Computed values

r2SCAN predicts that Pt2ZrMg3 in #26 has an energy above hull (E_hull) of 37 meV/atom, a cohesive energy per atom of 4.48 eV atom⁻¹, a density of states at the Fermi energy of 0.50 per eV per atom, a γ_bare of 7.08 mJ/(mol K²), a ρ of 8.22 g cm⁻³ and a ΔH_f (incl. SOC) of -0.763 eV atom⁻¹.

PBEsol+DMFT gives Mn2YB6 in #71 a γ_el of 25.020 mJ/(mol K²).

r2SCAN gives Sc2Ti2Ge2C in I4/mmm an energy above hull (E_hull) of 26 meV/atom, a cohesive energy per atom of 5.58 eV atom⁻¹, a density of states at the Fermi energy of 0.52 per eV per atom, a γ_bare of 8.54 mJ/(mol K²) and a ρ of 4.80 g cm⁻³.

r2SCAN gives MgGe(PO4)2 in C2/m a molar heat capacity at constant volume at 50 K of 14 J/(mol K), a molar heat capacity at constant volume at 100 K of 59 J/(mol K), a molar heat capacity at constant volume at 200 K of 138 J/(mol K), a molar heat capacity at constant volume at 298 K of 187 J/(mol K), a molar heat capacity at constant volume at 600 K of 256 J/(mol K) and a molar heat capacity at constant volume at 1000 K of 282 J/(mol K).

r2SCAN predicts that InFeCu2Se4 in #121 has a lattice vibrational entropy at 50 K of 45.6 J/(mol K), a lattice vibrational entropy at 100 K of 118.4 J/(mol K), a lattice vibrational entropy at 200 K of 230.4 J/(mol K), a lattice vibrational entropy at 298 K of 304.0 J/(mol K), a lattice vibrational entropy at 600 K of 440.0 J/(mol K) and a lattice vibrational entropy at 1000 K of 540.8 J/(mol K).

PBEsol+DMFT predicts that Li7Ni in #225 has a γ_el of 9.816 mJ/(mol K²).

PBEsol+DMFT predicts that PrCuO3 in R-3c (+3.38% shear strain between [11-20] and [0001]) has a γ_el of 3.975 mJ/(mol K²).

r2SCAN predicts that RhCo2YB in #123 has an energy above hull (E_hull) of 123 meV/atom, a cohesive energy per atom of 5.43 eV atom⁻¹, a density of states at the Fermi energy of 0.46 per eV per atom, a γ_bare of 5.40 mJ/(mol K²) and a ρ of 7.97 g cm⁻³.

r2SCAN gives La2NS in R-3m an energy above hull (E_hull) of 5 meV/atom, a cohesive energy per atom of 5.89 eV atom⁻¹, a density of states at the Fermi energy of 0.40 per eV per atom, a γ_bare of 3.72 mJ/(mol K²) and a ρ of 6.15 g cm⁻³.

r2SCAN predicts that In5La2Ge in #55 has an energy above hull (E_hull) of 29 meV/atom, a cohesive energy per atom of 3.53 eV atom⁻¹, a density of states at the Fermi energy of 0.42 per eV per atom, a γ_bare of 7.84 mJ/(mol K²) and a ρ of 7.31 g cm⁻³.

r2SCAN+U predicts that CrInMgO4 in #91 has a molar heat capacity at constant volume at 50 K of 12.6 J/(mol K), a molar heat capacity at constant volume at 100 K of 41.3 J/(mol K), a molar heat capacity at constant volume at 200 K of 97.3 J/(mol K), a molar heat capacity at constant volume at 298 K of 129.5 J/(mol K), a molar heat capacity at constant volume at 600 K of 161.0 J/(mol K) and a molar heat capacity at constant volume at 1000 K of 169.4 J/(mol K).

When YPO4 (I41/amd) is measured, the linear thermal expansion coefficient is 5.4 10⁻⁶/K (xenotime, high-temperature XRD), the linear thermal expansion coefficient is 6.2 10⁻⁶/K (zircon, 293 to 1273 K, dilatometer), the linear thermal expansion coefficient is 6 10⁻⁶/K (zircon, along c, 293 to 1293 K, high-temperature XRD), the heat capacity is 103.81 J/(mol K) (298 K) and the standard entropy is 93.84 J/(mol K) (298.15 K, experimental value quoted from Gavrichev et al. 2010). r2SCAN predicts that xenotime yttrium orthophosphate (YPO4) in #141 has an isotropically averaged linear thermal expansion coefficient (TEC) at 300 K of 4.476 ×10⁻⁶ K⁻¹, a linear thermal expansion coefficient perpendicular to the c axis at 300 K of 4.308 ×10⁻⁶ K⁻¹, a linear expansion coefficient α_∥c at 300 K of 4.811 ×10⁻⁶ K⁻¹, a Gruneisen gamma at 300 K of 0.857, a heat capacity C_p at 300 K of 98.94 J/(mol K) and a third-law entropy at 298.15 K of 90.84 J/(mol K).